Computed values

Crystal & Space group & Case & Theory & Remark & Result & experimental value \\
\hline
Pb7SnTe8 & Fm-3m & - & HSE06+SOC & - & undoped carriers of each sign (300 K) 7.7e+17 per cm³; undoped carriers of each sign (600 K) 3.1e+18 per cm³; undoped carriers of each sign (900 K) 1e+19 per cm³ & - \\
Fm-3m Rh(110) on Im-3m W(110) & - & - & r2SCAN+rVV10 & - & work of separation 5.58 J/m²; shortest distance across 2.49 Å; contact potential -0.450 eV & - \\
rhombohedral MgCN$_{2}$ & No. 166 & - & PET-MAD-S 1.6 (machine-learned potential) & - & volume 11 Å³ per atom & - \\
Mn$_{3}$Ir gate on HfO$_{2}$ & - & - & r²SCAN & a learned potential made the glass & work function of the parted electrode 4.405 eV; unrelaxed work of separation 2.542 J/m² & - \\
trigonal RbAgSnCl$_{6}$ & No. 163 & - & r2SCAN+rVV10 & - & electrons per atom (filled shells, Sn 5p) 1.7; electrons per atom (filled shells, Cl 3p) 5.5; band centre from the valence band top (filled shells, Cl 3p) -2.55 eV & - \\
orthorhombic MgLu$_{3}$Rh$_{3}$Cu$_{2}$ & No. 38 & (001) biaxial strain, ε = -1.6% & PET-OMat-S (machine-learned potential) & - & energy relative to the unstrained cell 4.342 meV/atom; mean in-plane stress, positive in tension -2.406 GPa & - \\
cubic Ca$_{3}$Pt$_{4}$Sn$_{4}$ & No. 217 & - & r²SCAN & - & colour CIELAB (L*) 76; colour CIELAB (a*) 2; colour CIELAB (b*) 3; colour CIELAB (C*) 4 & - \\
rhombohedral AuBi$_{2}$As & No. 166 & - & HSE & - & calculated band gap with spin-orbit coupling 0.00 eV & - \\
monoclinic Cu$_{2}$NiF$_{8}$ & No. 14 & - & r2SCAN+U & - & formation energy -1.7 eV per atom & - \\
cubic HfFePdAl & No. 216 & - & r²SCAN & - & reflectance (450 nm) 41 %; reflectance (550 nm) 46 %; reflectance (633 nm) 44 %; reflectance (650 nm) 44 % & - \\
rhombohedral Ag$_{2}$NiCr$_{3}$Se$_{8}$ & No. 166 & - & r2SCAN+SOC & - & orbital moments (spins along c, Ag) 0.005 μB; orbital moments (spins along a, Ag) 0.005 μB & - \\
tetragonal Sc$_{2}$PtAu & No. 123 & - & r²SCAN & - & elastic constant (C11) 178 GPa; elastic constant (C12) 108 GPa; elastic constant (C13) 110 GPa; elastic constant (C33) 171 GPa; elastic constant (C44) 51.2 GPa; elastic constant (C66) 48.6 GPa & - \\
monoclinic LaTaO$_{4}$ & No. 15 & (110) surface, LaO termination above O & r²SCAN & - & filled surface states above valence top 0.10 eV; empty surface states below conduction bottom 0.22 eV; tensile surface stress averaged over directions 2.0 N/m & - \\
CaVO3 & P-1 & - & r2SCAN+U & - & energy above hull 65 meV/atom; density 3.88 g/cm³ & CaVO3 (perovskite type, Pnma): density = 4.291 g/cm³ (X-ray cell volume) \\
Y3RuIr2 & P-3m1 & - & r²SCAN & - & mean Bader basin volume (Y) 13.8 Å³; mean Bader basin volume (Ru) 23.5 Å³; mean Bader basin volume (Ir) 26.8 Å³ & - \\
monoclinic La$_{3}$Ge$_{3}$Cl$_{2}$ & No. 12 & - & HSE06+SOC & - & undoped conductivity over relaxation time (best conducting, 300 K) 200 ×10¹⁸ per Ω m s; undoped conductivity over relaxation time (best conducting, 600 K) 200 ×10¹⁸ per Ω m s; undoped conductivity over relaxation time (best conducting, 900 K) 200 ×10¹⁸ per Ω m s; undoped conductivity over relaxation time (second, 300 K) 49 ×10¹⁸ per Ω m s; undoped conductivity over relaxation time (second, 600 K) 48 ×10¹⁸ per Ω m s; undoped conductivity over relaxation time (second, 900 K) 48 ×10¹⁸ per Ω m s & - \\
trigonal CaTa$_{2}$O$_{6}$ & No. 162 & - & r²SCAN & - & volume 13 Å³ per atom & CaTa2O6 (Pnma): volume = 12.41 Å³/atom (diffraction) \\
orthorhombic Ca$_{2}$Ni$_{2}$O$_{5}$ & No. 55 & - & r2SCAN+U & - & mean Bader basin volume (Ca) 11.2 Å³; mean Bader basin volume (Ni) 8.5 Å³; mean Bader basin volume (O) 12.1 Å³ & - \\
monoclinic BeAs$_{2}$ & No. 15 & beryllium-site vacancy (VBe), 8f position, fractional coordinates 0.08, 0.19, 0.08, synthesis conditions most favouring the defect & r2SCAN with HSE06 band edges & further charges may be stable & formation energy with Fermi level in mid gap 1.76 eV & - \\
Y2Rh5Ga2Bi & P4/mbm & - & r²SCAN & - & reflectance (450 nm) 45 %; reflectance (550 nm) 52 %; reflectance (633 nm) 54 %; reflectance (650 nm) 55 % & - \\
CaMnInBr5 & C2/c & - & r2SCAN+U+rVV10 & - & nearest neighbours (Mn–Br) 2.51 Å; nearest neighbours (Ca–Br) 2.79 Å; nearest neighbours (In–Br) 3.10 Å & - \\
tetragonal SrLaSn$_{6}$ & No. 123 & - & r²SCAN & - & mean Bader charge (Sr) 1.28 e; mean Bader charge (La) 1.34 e; mean Bader charge (Sn) -0.44 e & - \\
rhombohedral Pd$_{3}$S & No. 155 & - & r²SCAN & - & volume 17 Å³ per atom & - \\
tetragonal Ba$_{2}$Pd$_{4}$AuIn$_{3}$ & No. 115 & - & r²SCAN & - & absorption of a small sphere in water (400 to 700 nm) 29 μm²/μm³; absorption of a small sphere in water (700 to 1350 nm) 5.9 μm²/μm³ & - \\
trigonal SrSnP$_{2}$O$_{8}$ & No. 147 & - & HSE & - & calculated widest gap near the Fermi level 5.865 eV; calculated gap between filled and empty levels 5.865 eV & SrSnP2O8 (phase not stated): optical gap = 3.76 eV (UV absorption edge, UV-Vis absorption) \\
orthorhombic Ni$_{5}$ZrO$_{4}$(BO$_{3}$)$_{2}$ & No. 26 & - & HSE & - & Young's modulus in HSE06 185 GPa; shear modulus 70.3 GPa; bulk modulus in HSE06 165 GPa & - \\
C13H11ClO3 & P21 & - & r2SCAN+rVV10 & - & distance to the next valence band 0.00 eV & - \\
monoclinic Ca$_{2}$CrF$_{6}$ & No. 14 & - & r2SCAN+U & - & elastic constant (C44) 12.5 GPa; elastic constant (C55) 19.6 GPa; elastic constant (C66) 23.2 GPa; elastic constant (C15) -3.9 GPa; elastic constant (C25) 1.7 GPa; elastic constant (C35) 9.9 GPa & - \\
2D heterostructure Sb$_{2}$Te$_{3}$/SiH & - & - & r2SCAN+rVV10 & - & binding energy 8.73 meV/Å²; spacing 2.87 Å; interface dipole 0.0262 eV & - \\
orthorhombic Ba$_{4}$Hf$_{3}$TiO$_{12}$ & No. 38 & - & r²SCAN & - & bulk over shear modulus 1.54; longitudinal sound speed 6.18 km/s; transverse sound speed 3.65 km/s; mean sound speed 4.04 km/s; Debye temperature 496 K; minimum lattice thermal conductivity 1.3 W/(m K) & - \\
RbCN & Pmmn & - & GGA-PBEsol & - & lowest optical phonon at the zone centre (negative if imaginary) 37.60 cm⁻¹; mean electronic relative permittivity 2.114; long-wavelength refractive index (mean over directions) 1.454 & - \\
trigonal Mg$_{4}$Nb$_{2}$O$_{9}$ & No. 165 & - & r²SCAN & - & band edge's slope at 300 K (conduction edge at a fixed lattice) -0.25 meV/K; band edge's zero point shift (conduction edge at a fixed lattice) -311 meV; band edge's shift at 300 K (conduction edge at a fixed lattice) -340 meV & - \\